phonons alone in PBEsol, at 300 K predicts that tetragonal NaLiNi2Ge2 (space group P4mm) has an electron λ_mfp(300 K) of 3.9 nm. DD-r2SCANH with spin-orbit coupling predicts that Ba3ZnO4 (space group R3m) has a calculated VBM–CBM gap of 4.4 eV. LDA gives tetragonal YScGa2N4 (space group P4mm) (remark: doubtful: it includes the strain energy of another functional's geometry) a heat of formation of -1.2 eV/atom. PBE predicts that tetragonal K2Cu3InS4 (space group P42/mcm) has a heat of formation of -0.6 eV/atom. r²SCAN predicts that tetragonal SrMgBiSb (space group P4/nmm) has a mean atomic volume of 31 Å3/atom. When GaO(OH) (orthorhombic, Pnma) is measured, the density is 5.23 g/cm³ (298 K). PBEsol gives rhombohedral GaO(OH) (gallium oxide hydroxide) (space group R3m) a ρ of 4.89 g/cm³. r²SCAN gives hexagonal Zr2V3Ni (space group P63/mmc) a ρ of 6.88 g/cm³, a formation energy ΔEcp relative to the most competing phases of 29 meV per atom, a cohesive energy of 5.13 eV/atom and a N(EF) of 0.85 per eV per atom. Experiment gives unstrained SiO2 (P3221) a volume of 12.55 Å³/atom (diffraction). PBEsol gives low quartz (silicon dioxide) (uniaxially strained by +1.2% along [0001]) a mean atomic volume of 13 Å3/atom. PBE gives hexagonal KCuSe (space group P63/mmc) a calculated direct band gap of 0.13 eV. Experimentally, unstrained ZnS (zincblende, F-43m) has a hole mass of 0.59 m_e (300 K). rev-vdW-DF2 gives zinc blende ZnS (space group F-43m) (ε_biax = +0.8% in the (001) plane) a hole effective mass (harmonic mean over directions) of 0.352 m_e, a total energy per atom referenced to zero strain of 0.624 meV per atom and an average in-plane stress (tensile positive) of 0.674 GPa. r²SCAN gives La2Co14Zn3 (space group R3m) a net magnetic moment μ of 1.2 μB per atom. r²SCAN gives orthorhombic Zn(SeCN)2 (zinc(II) selenocyanate) (space group P212121) an εs of 4. r²SCAN predicts that orthorhombic thallium(I) pertechnetate (space group Pnma) has a calculated VBM–CBM gap of 2.9 eV. PET-OMAD-S (machine-learned potential) predicts that cubic Na3Sb (space group Fm-3m) has a min. optical phonon freq. at Γ (imag. as negative) of 84.84 cm-1. r2SCAN+rVV10 gives triclinic Bi2I5Cl (space group P1) a dimensionless Fröhlich parameter α (holes) of 2.61, a binding energy of the large hole polaron of 46.4 meV, an average energy of the polar LO modes of 17 meV and an ε_static (polaron model input) of 12.5. r2SCAN+rVV10 predicts that a free-standing 2D crystal of hexagonal BN (boron nitride) (space group P-6m2) (2L) has a cleavage energy Ecl of 0.4 J m-2.